ZnCo3 in No. 166 by DFT (PBEsol) -> formation enthalpy 0.0 eV/atom
perovskite KMgF3 in Pm-3m by PET-MAD-S 1.6 (machine-learned potential) -> formation enthalpy -3.6 eV/atom
MgBa3N2O in No. 123 by DFT (PBEsol) -> formation enthalpy -1.0 eV/atom
Y4C12P3 in P-3m1 by rev-vdW-DF2 -> formation enthalpy -0.6 eV/atom
PrTlTe2 in No. 166 by r²SCAN+rVV10 -> formation enthalpy -1.3 eV/atom
In4Pd6SnPb in C2/m by r²SCAN+rVV10 -> formation enthalpy -0.5 eV/atom
Zr3TiC2Pb2 in P3m1 by r2SCAN meta-GGA -> formation enthalpy -0.8 eV/atom
MnV3P4O16 in No. 6 by r²SCAN+U -> formation enthalpy -2.5 eV/atom
C40 chromium disilicide in No. 180 by r2SCAN meta-GGA -> formation enthalpy -0.2 eV/atom [experimental value: formation enthalpy -23.1 kcal/mol (298 K)]
KLaBaS3 in No. 63 by WC (remark: doubtful: it includes the strain energy of another functional's geometry) -> formation enthalpy -1.7 eV/atom
Y2Ni2Ga3 in C2/m by r2SCAN meta-GGA -> formation enthalpy -0.6 eV/atom
PuBiRb2Te4 in No. 10 by r²SCAN+rVV10 -> formation enthalpy -1.1 eV/atom
Pb3As2 in No. 166 by r2SCAN meta-GGA -> formation enthalpy -0.1 eV/atom
silicon disulfide in No. 140 by MACE-MPA-0+D3(BJ) (machine-learned potential) -> formation enthalpy -0.7 eV/atom [experimental value: SiS2 (Ibam): formation enthalpy -250 kJ/mol (298 K, thermochemical tables)]
Cu5Pd6Co in No. 71 by r2SCAN meta-GGA -> formation enthalpy -0.1 eV/atom
Rh3Sc2Si5 in No. 15 by r2SCAN meta-GGA -> formation enthalpy -0.9 eV/atom
Tl3La3S3TeSe2 in No. 8 by DFT (PBEsol) -> formation enthalpy -1.4 eV/atom
RhScTe in No. 216 by r²SCANh -> formation enthalpy -1.3 eV/atom
Ga2PSb in No. 122 by HSE06 hybrid DFT -> formation enthalpy -0.3 eV/atom
SnPd2La2 in No. 127 by r2SCAN meta-GGA -> formation enthalpy -1.0 eV/atom
W10NbTa in No. 2 by PET-MAD-S 1.6 (machine-learned potential) -> formation enthalpy 0.0 eV/atom
Ga5CrY in No. 123 by r2SCAN meta-GGA -> formation enthalpy -0.3 eV/atom
olivine-type Mg2GeS4 by r2SCAN meta-GGA -> formation enthalpy -1.2 eV/atom
nickel in No. 166 by r2SCAN meta-GGA -> formation enthalpy 0.0 eV/atom
Mg3PN in No. 11 by r2SCAN meta-GGA -> formation enthalpy -0.8 eV/atom
Ga3ZnAg4Ba2 in No. 115 by r2SCAN meta-GGA -> formation enthalpy -0.3 eV/atom
VRb2CsCl6 in No. 11 by r²SCAN+U+rVV10 -> formation enthalpy -2.0 eV/atom
Rh2SrSiAs in No. 107 by DFT-LDA -> formation enthalpy -0.9 eV/atom
ZnIr3Mg2Y3 in No. 38 by r2SCAN meta-GGA -> formation enthalpy -0.7 eV/atom
PuTl3K2O6 in No. 12 by r²SCAN+U -> formation enthalpy -1.7 eV/atom
SnTl2ZnSb4 in No. 121 by r2SCAN meta-GGA -> formation enthalpy 0.0 eV/atom
Sc0.75Y0.25B12 in No. 225, random-alloy phase by r2SCAN meta-GGA -> formation enthalpy -0.2 eV/atom